{"compound": "tetragonal Zr₂Ir", "space_group": "No. 140", "system": "double counting: fixed, bands: pbesol, kelvin: 600", "experiment": "Zr2Ir (I4/mcm): band gap 0 eV (a metal, no gap), Sommerfeld coefficient 17.4 mJ/(mol K²) (by heat capacity, on a polycrystal)", "method": "PBEsol+DMFT at 600 K with a fixed double counting, paramagnetic", "charge gap of the paramagnetic DMFT solution [eV]": 0.0, "effective mass enhancement from dynamical mean-field theory": 1.00, "linear specific-heat coefficient γ (DMFT, per f.u.) [mJ/(mol K²)]": 8.3, "maximum single-axis long-lived local moment of the paramagnetic phase from DMFT [Bohr magnetons]": 0.00, "largest instantaneous local magnetic moment along one axis from DMFT [Bohr magnetons]": 1.32}
{"compound": "Ta2Ni3Al", "space_group": "P63/mmc", "method": "r²SCAN", "convex hull distance ΔE_hull [meV/atom]": 37, "cohesive energy Ec [eV/atom]": 5.96, "total DOS at the Fermi energy [per eV per atom]": 0.97, "γ_bare [mJ/(mol K²)]": 13.74, "crystallographic density Dx [g cm⁻³]": 11.82, "heat of formation with spin-orbit effects included [eV/atom]": -0.387}
{"compound": "orthorhombic Ca₃Au₂Sn₃", "space_group": "No. 63", "method": "r²SCAN", "convex hull distance ΔE_hull [meV/atom]": 17, "cohesive energy Ec [eV/atom]": 3.63, "total DOS at the Fermi energy [per eV per atom]": 0.35, "γ_bare [mJ/(mol K²)]": 6.64, "crystallographic density Dx [g cm⁻³]": 7.07, "heat of formation with spin-orbit effects included [eV/atom]": -0.785}
{"compound": "monoclinic Ag₄Cu₃Ni₂", "space_group": "No. 12", "method": "PBEsol+DMFT", "electronic specific-heat coefficient γ [mJ/(mol K²)]": 14.949}
{"compound": "orthorhombic Ba₂Mn₂O₅", "space_group": "No. 55", "method": "r2SCAN+U", "vibrational contribution to the entropy at 50 K [J/(mol K)]": 12.6, "vibrational contribution to the entropy at 100 K [J/(mol K)]": 51.3, "vibrational contribution to the entropy at 200 K [J/(mol K)]": 135.9, "vibrational contribution to the entropy at 298 K [J/(mol K)]": 204.3, "vibrational contribution to the entropy at 600 K [J/(mol K)]": 345.6, "vibrational contribution to the entropy at 1000 K [J/(mol K)]": 457.2}
{"compound": "monoclinic Mg₂PdF₈", "space_group": "No. 12", "method": "r²SCAN", "vibrational contribution to the entropy at 50 K [J/(mol K)]": 13, "vibrational contribution to the entropy at 100 K [J/(mol K)]": 53, "vibrational contribution to the entropy at 200 K [J/(mol K)]": 145, "vibrational contribution to the entropy at 298 K [J/(mol K)]": 226, "vibrational contribution to the entropy at 600 K [J/(mol K)]": 395, "vibrational contribution to the entropy at 1000 K [J/(mol K)]": 530}
{"compound": "orthorhombic Mo₂Ir₂PtB₅", "space_group": "No. 44", "method": "r²SCAN", "convex hull distance ΔE_hull [meV/atom]": 17, "cohesive energy Ec [eV/atom]": 6.59, "total DOS at the Fermi energy [per eV per atom]": 0.41, "γ_bare [mJ/(mol K²)]": 9.6, "crystallographic density Dx [g cm⁻³]": 12.77, "heat of formation with spin-orbit effects included [eV/atom]": -0.370}
{"compound": "monoclinic Ir₂CoGe₄", "space_group": "No. 12", "method": "PBEsol+DMFT", "electronic specific-heat coefficient γ [mJ/(mol K²)]": 8.687}